Simulation summary

Compound & Symmetry & Case & Functional & Remark & Result & lab value \\
\hline
tetragonal Mg4Pd2Zn & P4/mmm, No. 123 & - & r2SCAN meta-GGA & - & colour CIELAB (L*) 91; colour CIELAB (a*) 0.00; colour CIELAB (b*) 3; colour CIELAB (C*) 3 & - \\
tetragonal La2MoO6 & I41/acd, No. 142 & free carriers (electrons) & HSE06 + SOC & - & Seebeck coefficient at 600 K (doping 1e+18 per cm³) -720 μV/K; Seebeck coefficient at 600 K (doping 1e+19 per cm³) -522 μV/K; Seebeck coefficient at 600 K (doping 1e+20 per cm³) -324 μV/K; Seebeck coefficient at 600 K (doping 1e+21 per cm³) -130 μV/K & - \\
orthorhombic AlHf2Zr3 & Pmc21, No. 26 & - & r2SCAN meta-GGA & - & states at Fermi level with spin-orbit coupling 0.98 per eV per atom; cohesive energy with spin-orbit coupling 5.53 eV/atom & - \\
orthorhombic CdMg2S3 & Fdd2, No. 43 & - & r2SCAN meta-GGA & - & isochoric specific heat at 298 K 0.519 J/(g K) & - \\
tetragonal Ca2Ga2Rh5Si & P4/mbm, No. 127 & - & r2SCAN meta-GGA & - & quadrupole coupling size (Ga) 6.52 MHz; highest NQR line (Ga) 3.49 MHz; field gradient Vzz (Si) 2.59 ×10²¹ V/m²; field gradient's asymmetry (Si) 0.00 & - \\
tetragonal As2Pd2Sr & I4/mmm, No. 139 & - & DFT (PBEsol) & - & lowest optical phonon at the zone centre (negative if imaginary) 32.40 cm⁻¹ & - \\
hexagonal WSe2(0001)/orthorhombic BaPdS2(010) heterostructure & - & - & r2SCAN+rVV10 with HSE06 band edges & - & valence offset (film less substrate) -0.387 eV; conduction offset (film less substrate) -0.173 eV & - \\
orthorhombic BaCuLaS2Se & Cmcm, No. 63 & (100)-plane biaxial strain: +3% & DFT (PBEsol) & - & volume 26.8 Å³/atom & - \\
beta-Ca2SiO4 & P21/c & - & r2SCAN meta-GGA & - & bulk modulus 109 GPa & bulk modulus = 103 GPa (powder) \\
FeNiRh4Al2 & P4/mmm & - & r2SCAN meta-GGA & - & density 9.20 g/cm³ & - \\
hexagonal C3SiV4 & P63/mmc, No. 194 & - & r2SCAN meta-GGA & - & density 5.52 g/cm³; energy above competing phases 66 meV/atom; cohesive energy 6.34 eV/atom; states at Fermi level 0.71 per eV per atom & - \\
triclinic Sn2H3CPO3Cl2 & P-1, No. 2 & - & r2SCAN+rVV10 & - & mean Bader charge (Sn) 1.43 e; mean Bader charge (H) 0.08 e; mean Bader charge (C) -0.79 e; mean Bader charge (P) 3.66 e; mean Bader charge (O) -1.53 e; mean Bader charge (Cl) -0.68 e & - \\
Y2Mo2O7 & Fd-3m & - & r2SCANh & - & computed band gap 0.49 eV & - \\
tetragonal AgNbO8Pa2 & I-4, No. 82 & - & r2SCAN shifted to the HSE06 gap & - & onset of direct absorption at 1 per μm 3.59 eV; computed onset above band gap 0.15 eV; onset of direct absorption at 10 per μm 3.77 eV; direct absorption at 589 nm 0.00 per μm; efficiency of an ideal solar cell 0.5 μm thick by direct absorption 0.9 % & - \\
orthorhombic CoCuMg14O16 & Pmmm, No. 47 & - & HSE06 hybrid DFT & - & sizes of the largest moments within atomic spheres (Co) 2.60 μB; sizes of the largest moments within atomic spheres (Cu) 0.75 μB & - \\
ScGaAl & P63/mmc & - & r2SCAN meta-GGA & - & quadrupole coupling size (Ga) 18.6 MHz; highest NQR line (Ga) 9.31 MHz; field gradient Vzz (Al) 1.95 ×10²¹ V/m²; field gradient's asymmetry (Al) 0.00; quadrupole coupling size (Al) 6.91 MHz; highest NQR line (Al) 2.07 MHz & - \\
tetragonal Ir4MnTi5 & P4/mmm, No. 123 & - & r2SCAN meta-GGA & - & plasma frequency 3.49 eV; rms Fermi velocity 3.71 ×10⁵ m/s; resistivity times mean free path 17.0 ×10⁻¹⁶ Ω m²; lowest plasma frequency 2.38 eV; highest plasma frequency 3.93 eV; resistivity times mean free path along best axis 13.7 ×10⁻¹⁶ Ω m² & - \\
orthorhombic MnSi2Y & Cmcm, No. 63 & - & r2SCAN+rVV10 & - & formation energy -0.67 eV/atom & - \\
K2Al2P2S & C2/m & - & DFT (PBEsol) & - & formation energy -0.80 eV/atom & - \\
Ba3SiO5 & I4/mcm & neutral O vacancy, site 16l at 0.13 0.63 0.34, O-rich & r2SCAN meta-GGA & - & unrelaxed formation energy 6.33 eV; change of net moment 0.0 μB & - \\
orthorhombic Cs2NbNiS4 & Fddd, No. 70 & - & r2SCAN+rVV10 & - & hole mass (along a) 12 m_e; hole mass (along c) 34 m_e & - \\
tetragonal Cu2Ni5Zn & I4/mmm, No. 139 & - & r2SCAN meta-GGA & - & shear modulus 75.2 GPa; Young's modulus 200 GPa; Poisson ratio 0.33; density 9.21 g/cm³; hydrostatic bulk modulus 191 GPa; universal anisotropy index 1.7 & - \\
monoclinic NiV2O6·4H2O & C2/c, No. 15 & - & r2SCAN+U & has imaginary modes; without LO-TO splitting & highest zone-center phonon frequency 3632 cm-1 & - \\
tetragonal Ho5Tl3 & I4/mcm, No. 140 & - & r2SCAN meta-GGA & - & interband ε2 (3 eV) 9.2; interband ε2 (5 eV) 9.0 & - \\